Calculated properties

MgZn4Se4Te [Imm2], (010) surface, 6.1 Å film; HSE06; calculated lowest direct band-gap energy E_dir 2.417 eV
MgSr2Zn2 [Immm]; r2SCAN; mean Bader charge on strontium atoms 1.24 e; mean Bader charge on magnesium atoms 0.53 e; mean Bader charge on zinc atoms -1.50 e
Sr3Al2HfO8 [P-3m1]; r2SCAN; formation energy per atom -3.33 eV per atom
B4Co3Cr3 [Amm2]; r2SCAN; calculated bandgap 0.00 eV
CuLa3Se7Sn [P63]; r2SCAN+SOC; electrical conductivity per relaxation time σ/τ of the undoped material at 900 K 0.00061 ×10¹⁸ per Ω m s
ordered Ge0.5Sn0.5STe [P-3m1], constrained to the HfSnS2Te2 lattice; HSE06+D3(BJ); electronic density of states near the Fermi level (within about 0.2 eV) 0.227 states/eV per atom
Cr2(NH3)6(NH2)3I3 [P63/mmc]; r2SCAN+rVV10; calculated minimum direct energy gap 3.57 eV; calculated E_g (with SOC) 3.56 eV
Li4MnO6Sb [C2]; r2SCAN+U; absolute value of eQV_zz/h at the antimony nucleus 77.8 MHz; highest-frequency Sb NQR line 23.3 MHz
NbNi2Al [P4/mmm], (110) surface, 5.9 Å film; HSE06; E_vac − E_F 4.33 eV
Pd9Sn2Ti [P4/mmm]; r2SCAN; worst-axis ρ_0λ 39.9 ×10⁻¹⁶ Ω m²
Na2O6SnTe [P21/c]; r2SCAN; vibrational free energy at 50 K 66 meV atom⁻¹; vibrational free energy at 100 K 64 meV atom⁻¹; vibrational free energy at 200 K 56 meV atom⁻¹; vibrational free energy at 298 K 40 meV atom⁻¹; vibrational free energy at 600 K -46 meV atom⁻¹; vibrational free energy at 1000 K -215 meV atom⁻¹
BeCdS2(110) [Pmc21], outermost layer CdBeS, subsurface S, from the bulk band edges; HSE06; CBM depth below vacuum 3.07 eV
Cr2O8PaTi [I-4m2]; r2SCAN+U; chromium 3d occupation number per atom 4.0; centre of gravity of the occupied Cr 3d states with respect to the top of the valence band -3.20 eV; protactinium 6d occupation number per atom 1.5; centre of gravity of the occupied Pa 6d states with respect to the top of the valence band -4.91 eV; protactinium 5f occupation number per atom 1.5; centre of gravity of the occupied Pa 5f states with respect to the top of the valence band -3.34 eV
O6SbTiY [P312]; r2SCAN; E above hull 20 meV atom⁻¹; atomization energy per atom 6.00 eV per atom; ρ 5.23 g/cm3; spin-orbit-corrected formation energy per atom -2.837 eV per atom
AlTaV2 [P4/mmm]; r2SCAN+SOC; orbital moment of V for c-axis magnetisation -0.060 μB; orbital moment μ_L of V for spins parallel to the a axis -0.063 μB
CuGe2LaMg [I-4m2]; r2SCAN; formation energy per atom -0.57 eV per atom
C4H8K2N4NiO10 [P21/c]; r2SCAN+U+rVV10; Pugh's ductility index (B/G) 2.01; longitudinal sound velocity 4.48 km s⁻¹; shear sound velocity 2.45 km s⁻¹; Debye sound velocity v_D 2.74 km s⁻¹; θ_D 382 K; theoretical minimum κ_L 1.1 W/m-K
cuprite (Cu2O), Zn_Cu–Mg_Cu center; r2SCAN (remark: the host may rearrange around Mg_Cu–Zn_Cu(+1)); binding energy (isolated defects minus complex) for Mg_Cu⁺¹ + Zn_Cu⁰ ⇌ (Mg_Cu-Zn_Cu)⁺¹ 0.63 eV
AsPRh [P21/c]; r2SCAN; elastic stiffness constant C11 301 GPa; elastic stiffness constant C12 74.9 GPa; elastic stiffness constant C13 85.7 GPa; elastic stiffness constant C22 384 GPa; elastic stiffness constant C23 73.4 GPa; elastic stiffness constant C33 319 GPa
F2FeS6 [P-1]; r2SCAN+rVV10; volume per atom 18.5 Å3/atom
wolframite-type MgMoO4 [P2/c]; r2SCAN; calculated bandgap 2.91 eV; vs measured: MgMoO4 (C2/m): band gap = 4.97 eV (single crystal, optical absorption edge)
N3Ta4 [I4/mmm]; PBEsol; softest optical mode frequency at q = 0 (negative if unstable) 78.09 cm⁻¹
C6Te2F12 [P21/c]; DD-RSH-CAM with spin-orbit coupling; calculated E_g^dir − E_g (DD-RSH-CAM) 0.03 eV
AgBa2Br6Na [R3]; PBEsol; average electron effective mass 0.35 m₀